Simulation summary

formula, symmetry, experimental value, theory, result
MoLi6N4, P42/nmc, -, DFT-r2SCAN, magnetic moment 0.00 μB per atom
rhombohedral CsGeCl3, R3m, -, a switching path (energies and Berry phases in r2SCAN+rVV10), ideal switching field 7.4 MV/cm
MnSnO3, R3c, -, r2SCAN+U, density 6.23 g/cm³; energy above competing phases 14 meV/atom
PdFeNaF6, P312, -, DFT-r2SCAN, formation energy -2.29 eV per atom
VLi2Cl4, Imma, -, r2SCAN+rVV10, largest atomic moment 2.45 μB; magnetisation 0.00 T; lead of parallel spins over the best other order -19 meV per magnetic atom
HgCrF8, Cmmm, -, r2SCAN+rVV10, theoretical band gap 0.00 eV
AlKF4, P4/mbm, -, DFT-r2SCAN, "electronic permittivity 1.94; lowest optical vibration -40 cm⁻¹; highest vibration at Γ, with the longitudinal shift 769 cm⁻¹"
MoCrF6, R-3, -, r2SCAN+U, volume 12.9 Å³ per atom
HgK2Cl2F2, I4/mmm, -, rev-vdW-DF2, theoretical band gap 2.13 eV
Ba2InO3Cl, P4/nmm, -, DFT-PBE, density 5.65 g/cm³; energy above competing phases -27 meV/atom; cohesive energy 4.70 eV/atom
CsCoO2, Cc, -, r2SCAN+U, formation energy -1.38 eV per atom
HfZr4Se10, I4/m, -, SevenNet-0 (machine-learned potential), lowest optical phonon at the zone centre (negative if imaginary) 46.67 cm⁻¹
MoWSe2S2, P-6m2, -, r2SCAN+rVV10, magnetic moment 0.00 μB per atom
rocksalt TiC, Fm-3m, -, DFT-r2SCAN, phonon-limited resistivity at 300 K along the best direction in r2SCAN 11.71 μΩ cm; ratio of the highest to the lowest resistivity by direction in r2SCAN 1; phonon-limited resistivity at 77 K by Ziman's formula in r2SCAN 0.40 μΩ cm; rise of the phonon-limited resistivity with temperature at 300 K in r2SCAN 0.56 % per K; Drude lifetime of the electrons at 300 K in r2SCAN 28.7 fs; plasma energy in r2SCAN 3.82 eV
w-BN, P63mc, BN (F-43m): volume 5.91 Å³/atom (diffraction), MACE-MPA-0 (machine-learned potential), volume 5.9 Å³ per atom
TcTaO4Cl4, Amm2, -, vdW-DF3-opt2, exfoliation energy 11.6 meV/Å²